Simulation summary

Task: estimate the r2SCAN result for intermetallic Fe2Pd6Zn (Fmmm, No. 69).
Answer: electric field gradient V_zz at Fe -1.19 ×10²¹ V/m², Fe quadrupolar asymmetry parameter η_Q 0.69, electric field gradient V_zz at Zn 0.38 ×10²¹ V/m², Zn quadrupolar asymmetry parameter η_Q 0.28, magnitude of the Zn quadrupole coupling constant 1.13 MHz and highest Zn NQR frequency 0.335 MHz

Task: estimate the HSE06 with spin–orbit coupling result for technetium phosphide (Tc2P3) (C2/m, No. 12).
Answer: 300 K conductivity-to-relaxation-time ratio (undoped) 170 ×10¹⁸ per Ω m s, 600 K conductivity-to-relaxation-time ratio (undoped) 170 ×10¹⁸ per Ω m s and 900 K conductivity-to-relaxation-time ratio (undoped) 170 ×10¹⁸ per Ω m s

Task: estimate the PBEsol+DMFT result for LaFeGa3 (I4mm).
Answer: theoretical electronic band gap 0.0 eV

Q: What does r2SCAN give for intermetallic TiCu4Au (F-43m, No. 216)?
A: The N(E_F) with SOC is 0.76 per eV per atom.

Task: estimate the HSE06 result for Li_Mg–V_O in MgO (magnesium oxide).
Answer: E_bind (Li_Mg^{-} + V_O^{2+} → (Li_Mg–V_O)^{+}, > 0 is attractive) 1.39 eV, E_bind (Li_Mg^{-} + V_O^{+} → (Li_Mg–V_O)^{0}, > 0 is attractive) 0.72 eV and E_bind (Li_Mg^{-} + V_O^{0} → (Li_Mg–V_O)^{-}, > 0 is attractive) 0.04 eV

Task: estimate the r²SCAN+rVV10 result for the 119Sn Mössbauer spectrum of KSnS3 (P-1).
Answer: Sn isomer shift relative to CaSnO3 or SnO2 1.24 mm/s, ΔE_Q(Sn) 0.39 mm/s, electric field gradient V_zz at Sn -4.56 ×10²¹ V/m² and Sn quadrupolar asymmetry parameter η_Q 0.41

Q: What does r2SCAN give for lead mercury titanium oxide (PbHgTi2O6) (C2/c, No. 15)?
A: The E_hull is 65 meV per atom, the cohesive energy is 5.26 eV per atom, the ρ is 6.40 g/cm3 and the ΔH_f (incl. SOC) is -2.257 eV per atom.

Task: estimate the PBEsol result for ordered Ga0.25Al0.75N (Amm2, No. 38) (under biaxial strain of -1.5% in the (001) plane).
Answer: lowest q = 0 optical phonon frequency ν_opt (minus sign if imaginary) 162.5 1/cm, mean phonon thermal conductivity κ_ph at a temperature of 300 K 133.4 W/mK and lattice thermal conductivity (κ_xx + κ_yy + κ_zz)/3 at 300 K with one isotope per element 139.7 W/mK

Task: estimate the r2SCAN result for zinc gallium tantalum nitride (Zn2GaTaN4) (Pmn21, No. 31) (at T = 600 K).
Answer: lattice thermal conductivity κ_L of an individual 100 nm crystallite along the a axis 9.1 W/mK, intragrain lattice thermal conductivity along b for a grain size of 100 nm 7.6 W/mK and single-grain lattice thermal conductivity κ_l (c axis, 100 nm grain) 9.9 W/mK

Task: estimate the r2SCAN result for Sc2Se3 (Fddd).
Answer: ρ 4.48 g/cm3, signed distance to the hull of all other phases (positive above) -100 meV per atom and cohesive energy 5.10 eV per atom
Experimentally, Sc2Se3 (Fddd) has a density of 4.55 g/cm³ (Sc2S3 type, orthorhombic, 298 K) and a cohesive energy of 4.91 eV per atom (heats of formation).

Task: estimate the r²SCAN+U result for Ca5FeSi6O18 (P-1) (at 300 K).
Answer: phonon thermal conductivity along the a axis 4.3 W/mK, lattice contribution to the b-axis thermal conductivity 2.9 W/mK and κ_L along c 3.1 W/mK

Task: estimate the r²SCAN+rVV10 result for Mg3Sb2 (magnesium antimonide) (R-3c, No. 167).
Answer: number of 5s electrons per antimony atom in filled states 1.8, Sb 5s-band center vs. VBM (occupied states) -9.23 eV, number of 5p electrons per antimony atom in filled states 4.9 and Sb 5p-band center vs. VBM (occupied states) -2.27 eV

Task: estimate the r2SCAN result for intermetallic CoRuSn4 (I422, No. 97).
Answer: net magnetization 0.0 μ_B/atom

Task: estimate the r²SCAN+rVV10 result for C7H7Cl2CuN7 (P-1, No. 2).
Answer: m_n* at 11° to the bc-plane normal 29 m₀ and electron effective mass at 7° from [01−1] 43 m₀

Q: What does r2SCAN give for c-zirconia?
A: The theoretical direct gap E_g^dir is 4.29 eV.
When ZrO2 (monoclinic, P21/c) is measured, the smallest direct gap is 5.3 eV (electron energy loss spectroscopy).

Q: What does r²SCAN+rVV10 give for antiferrodistortive strontium titanate (strained +1.2% in shear between [110] and [001])?
A: The theoretical direct band gap is 2.329 eV.
Measurements on unstrained SrTiO3 (perovskite, I4/mcm) find a band gap of 3.26 eV (single crystal, 3 K, optical absorption).

Task: estimate the r2SCAN result for intermetallic La2ZnGa7 (P-4m2, No. 115).
Answer: ρ × λ (worst axis) 36.6 ×10⁻¹⁶ Ω m²

Task: estimate the r²SCAN+rVV10 result for cubic TiC(100) deposited on c-BN(110) (remark: this method failed a lab check: work of separation).
Answer: work of separation per unit area 0.450 J/m²

Q: What does r²SCAN with HSE06 band edges give for the Sb_Te defect in Ge(TeO3)2 (P21/c, No. 14) (remark: further charges may be stable)?
A: The unpaired electron number in the q = +3 state is 2, the unpaired electron number in the q = 0 state is 1 and the unpaired electron number in the q = -1 state is 0.00.

Q: What does r2SCAN give for Zr3GeO8 (I-42m, No. 121)?
A: The orientation-averaged linear CTE (1300 K) is 8.2 ×10⁻⁶ K⁻¹.

Q: What does r²SCAN+rVV10 give for non-crystalline Ti17.8Ta11.7Lu2.2O68.3 (remark: a learned potential made the glass)?
A: The minimum thermal conductivity at 300 K (Cahill-Pohl model) is 0.91 W/mK, the high-temperature minimum thermal conductivity (Cahill model) is 1.0 W/mK, the longitudinal speed of sound is 4.68 km s⁻¹ and the shear wave velocity is 2.51 km s⁻¹.

Task: estimate the r²SCAN+rVV10 with HSE06 band edges result for the Li_Cd defect in defect chalcopyrite CdAl2Te4 (I-4, No. 82) (remark: further charges may be stable).
Answer: acceptor level (-/0) above E_v 0.40 eV and acceptor level (-/0) below E_c 2.18 eV

Task: estimate the HSE06 result for the As_Ga defect in non-crystalline InGaZnO4 (remark: this method missed its lab check; a learned potential made the glass; only 2 of 6 sites gave a value).
Answer: σ of the vertical level E − E_V over sites, q = +1 → 0 0.20 eV

Task: estimate the r2SCAN result for intermetallic SrAu5Ga (I-4m2, No. 119).
Answer: real part ε_1 of the complex permittivity for 633 nm light -7.5 and ε_2 at 633 nm 20